DFT results

Experiment gives TiFeSi (Ima2) a volume of 13.23 Å³/atom (diffraction). According to r2SCAN, TiFeSi (Pnma, no. 62) has an average volume per atom of 13.4 A^3/atom.
At the r²SCAN+rVV10 level, Hf(TeO$_{3}$)F$_{2}$ (P$\bar{1}$, no. 2) shows a crystal density of 7.63 g/cm³, a formation energy ΔE$_{cp}$ relative to the most competing phases of 6 meV/atom and an E$_{coh}$ of 5.57 eV per atom.
At the r²SCAN+U level, SrLaScO$_{4}$ (Cmc2$_{1}$, no. 36) shows a crystal density of 5.40 g/cm³ and a formation energy ΔE$_{cp}$ relative to the most competing phases of 33 meV/atom.
According to PBE, Zr$_{2}$Nb$_{7}$Ga (P4/mmm, no. 123) has an elastic shear modulus of 20 GPa and a Young's modulus of elasticity of 56 GPa.
At the r2SCAN level, Cu2ZnSnS4 (I-4) shows an effective hole mass m$_{h}$* along the direction of largest mass of 0.90 m0, an energy separation to the next band at the valence band maximum of 0.07 eV, a minimum energy separation to the next conduction band for states near the CBM of 1.58 eV, a minimum splitting between the top two valence bands near the VBM of 0.00 eV and a larger of the average electron and hole effective masses of 0.85 m0.
At the HSE06 level, TlTaSe$_{3}$ (Pnma, no. 62) shows a calculated minimum direct energy gap of 0.65 eV.
At the r2SCAN level, SrBiAs$_{2}$ (C2/m, no. 12) shows a crystal density of 6.42 g/cm³, a formation energy ΔE$_{cp}$ relative to the most competing phases of 81 meV/atom, an E$_{coh}$ of 3.07 eV per atom and a D(E$_{F}$) of 0.11 per eV per atom.
At the r²SCAN+rVV10 level, Cs$_{6}$GaBi$_{3}$ (P2$_{1}$/m, no. 11) shows a crystal density of 5.46 g/cm³, a formation energy ΔE$_{cp}$ relative to the most competing phases of -41 meV/atom and an E$_{coh}$ of 2.09 eV per atom.
According to r²SCAN+rVV10, ScAuGe (P63mc) has an energy width of the hyperbolic regime of 0.00 eV, a chroma √(a*² + b*²) of 3, a lightness index L* of 78, a CIELAB red–green component of -1, a CIELAB yellow-blue coordinate b* of -3 and a solar absorptance α$_{s}$ (flat surface) of 49 %.
At the r²SCAN+rVV10, harmonic level, CsBaSb (P6$_{3}$/mmc, no. 194) (element: Ba) shows a square root of the one-axis MSD of barium atoms at 298 K from vdW-corrected r²SCAN of 0.134 angstrom.
According to HSEsol, KAgS (P6$_{3}$/mmc, no. 194) has a calculated minimum direct energy gap of 1.29 eV, a crystal density of 4.10 g/cm³ and a formation energy ΔE$_{cp}$ relative to the most competing phases of 10 meV/atom.
According to PBE, Cs$_{4}$I$_{3}$Cl (Im$\bar{3}$m, no. 229) has an average volume per atom of 45.0 A^3/atom.
According to r2SCAN, thorium(IV) tungstate (I4/m, no. 87) has a magnetic moment per atom of 0.00 μB per atom.
According to r2SCAN, La$_{2}$InGa$_{2}$ (Pmmm, no. 47) has a formation energy of -0.72 eV per atom.
At the r²SCAN+rVV10 level, CsLa2I5 (C2/m) shows a crystal density of 5.22 g/cm³, a formation energy ΔE$_{cp}$ relative to the most competing phases of 111 meV/atom, an E$_{coh}$ of 3.64 eV per atom and a D(E$_{F}$) of 0.42 per eV per atom.
At the r2SCAN level, In$_{2}$SnP$_{2}$ (R3m, no. 160) shows an average volume per atom of 27.6 A^3/atom.